Calculated properties

Calculations on ScSiTe3 (P-31m) (T/K = 600) with r2SCAN+rVV10 yield a median speed of the phonons responsible for heat conduction along the easiest heat-flow direction of 1.7 km/s and a median phonon scattering time for heat-carrying modes in the direction of best heat conduction of 13 ps.
Calculations on CaYZn (I4mm) with r²SCAN yield a ρλ product along the least favorable axis of 20.7 ×10⁻¹⁶ Ω m².
Calculations on SmIr3B2 (P6/mmm) with r²SCAN yield a η of the EFG at B of 0.00.
With r2SCAN+rVV10, we obtain for Sc5Ti6B10C6 (P-3m1) a net magnetization of 0.0 μB/atom.
With r²SCAN, we obtain for intermetallic La4AgAu3 (Pmm2) an average Bader volume of La of 24.4 Å^3, an average Bader volume of Ag of 29.8 Å^3 and an average Bader volume of Au of 32.1 Å^3.
With r2SCAN+rVV10, we obtain for a Bi(01-12) contact to single-layer HfS2 a work per unit area to rigidly separate the interface of 0.344 J m-2 and a WF of the contact of 4.264 eV.
Calculations on p-type conduction in NH4BeF3 (P21/c) with HSE06+SOC (remark: The holes are so heavy that they may hop rather than move in bands, which the calculation assumes) yield a S (600 K, doping 1e+18 cm⁻³) of 858 uV/K, a S (600 K, doping 1e+19 cm⁻³) of 660 uV/K, a S (600 K, doping 1e+20 cm⁻³) of 461 uV/K and a S (600 K, doping 1e+21 cm⁻³) of 263 uV/K.
Calculations on Pu2Br4F (R-3m) with HSE yield a theoretical band gap of 0.0 eV.
Calculations on Ca2Pb3O8 (calcium lead oxide) (C2/m) with r²SCAN yield a lowest Γ-point phonon frequency excluding acoustic modes (imaginary reported as negative) of 73.99 cm-1, an average high-frequency dielectric constant of 4.246 and a long-wavelength index of refraction (isotropic average) of 2.061.
With r²SCAN, we obtain for K3TlAc2O6 (C2/m) a m_h* (∥ b) of 2.9 mₑ, a hole eff. mass (2° from a) of 3.0 mₑ and an effective mass of holes at 2° to the ab-plane normal of 12 mₑ.
Calculations on CaPdNpO6 (calcium palladium neptunium oxide) (P-31c) with r2SCAN shifted to the HSE06 gap yield a zero-frequency electronic refractive index of 2.27, an ε_inf of 5.17, a 589 nm refractive index of 2.38, a double refraction at long wavelengths of 0.270, a Δn(589 nm) of 0.320 and an Abbe number V_d of 15.
With r2SCAN+rVV10, we obtain for the BeS(110)/Gd2Ti2O7(110) interface an ideal work of separation of 1.07 J m-2, a shortest interfacial contact distance of 1.55 angstrom and a dipole-induced potential shift at the interface of 1.44 eV.
Calculations on PbS(100)/Ga2Te5(121) with r2SCAN+rVV10 with HSE06 band edges yield a valence band offset ΔE_v (positive if lower in the substrate) of 0.78 eV.
With r2SCAN+rVV10, we obtain for a neutral vacant Sb site in BiSbTe3 (P2/m) (Sb-rich limit) a formation energy before relaxation of 1.70 eV.
With r²SCAN, we obtain for HfCo2Ni (P4/mmm) a crystal density of 11.5 g cm⁻³.
With LDA, we obtain for PbO2 (I41/amd) a mean atomic volume of 16 Å3/atom. Measurements on PbO2 (P42/mnm) find a volume of 13.88 Å³/atom (diffraction).
Calculations on a P interstitial in ordered Rb0.5Na0.5ZnP (P-3m1) (in the growth environment that most promotes this defect) with r2SCAN with HSE06 band edges (remark: further charges may be stable) yield a formation energy (charge +1, Fermi level at VBM) of 2.00 eV, a formation energy (charge 0, Fermi level at VBM) of 1.85 eV, a formation energy (charge -1, Fermi level at VBM) of 2.19 eV, a formation energy (charge -2, Fermi level at VBM) of 4.29 eV and a formation energy (charge -3, Fermi level at VBM) of 6.33 eV.
Calculations on La2NiCoO6 (lanthanum nickel cobalt oxide) (R-3) with r2SCAN+U and HSE06 yield a static dielectric constant κ of 25.
With r2SCAN+SOC, we obtain for Ag2SiSe3 (Cmc21) a bandgap (r2SCAN, SOC included) of 0.93 eV.
Calculations on C26H12S8 (P-1) with optB88-vdW yield a theoretical smallest direct gap of 1.418 eV.
Calculations on α-MgH2 (P42/mnm) with r²SCAN yield an E_f of -0.3 eV atom⁻¹. When it is measured, the formation enthalpy is -0.26 eV/atom (rutile).
Calculations on p-type conduction in Cu2GeS3 (Imm2) with HSE06+SOC yield a S (300 K, doping 1e+18 cm⁻³) of 531 uV/K, a S (300 K, doping 1e+19 cm⁻³) of 335 uV/K, a S (300 K, doping 1e+20 cm⁻³) of 154 uV/K and a S (300 K, doping 1e+21 cm⁻³) of 31 uV/K.
With HSE, we obtain for C21H28N2O6 (P1) a theoretical band gap of 3.4 eV.
Calculations on X1-Tm2SiO5 with r²SCAN yield a bulk modulus K of 117 GPa.
Calculations on LiHgZn2F8 (Cmmm) with HSE yield a theoretical min. direct gap of 1.42 eV and a theoretical SOC-corrected band gap of 1.41 eV.
With DD-RSH-CAM, we obtain for O vacancy in Tm4O4(BO3)Cl (P21/c) (site 4e at 0.08 0.62 0.59) (remark: further charges may be stable; 4f levels left out) an E(2-/-) - E_VBM of 7.21 eV and an E_CBM - E(2-/-) of 0.87 eV.
Calculations on Fe on the Ca site in anti-K2NiF4-type Ca4Sb2O (multiplicity 4, Wyckoff letter c, fractional position 0, 0.5, 0) with r2SCAN+rVV10 with HSE06 band edges yield a N_unpaired (q = 0) of 4 and a N_unpaired (q = -1) of 3.
With r2SCAN+rVV10, we obtain for La3ScSb5 (lanthanum scandium antimonide) (P63/mcm) a R(450 nm) of 49 %, a R(550 nm) of 48 %, a R(633 nm) of 48 % and a R(650 nm) of 49 %.
With TPSS, we obtain for intermetallic Ca2AuPd (Fm-3m) an E_f of -0.7 eV atom⁻¹.
With r2SCAN+rVV10 with HSE06 band edges, we obtain for P42/mnm SnO2(100) on R-3m RbLaO2(10-14) a valence band offset ΔE_v (positive if lower in the substrate) of -2.54 eV and a conduction band offset ΔE_c (positive if lower in the substrate) of -4.43 eV.
With r2SCAN+rVV10, we obtain for Ge2SiAs3 (C2/m) a rigidity modulus of 24.2 GPa, a Young modulus of 58.4 GPa, a Poisson's ratio ν of 0.21, a crystal density of 4.71 g cm⁻³, a B of 22.1 GPa and a universal anisotropy factor A_U of 4.6.
With r²SCAN, we obtain for BaYZn3GaO7 (P63mc) a hole effective mass in the ab plane of 2.0 mₑ.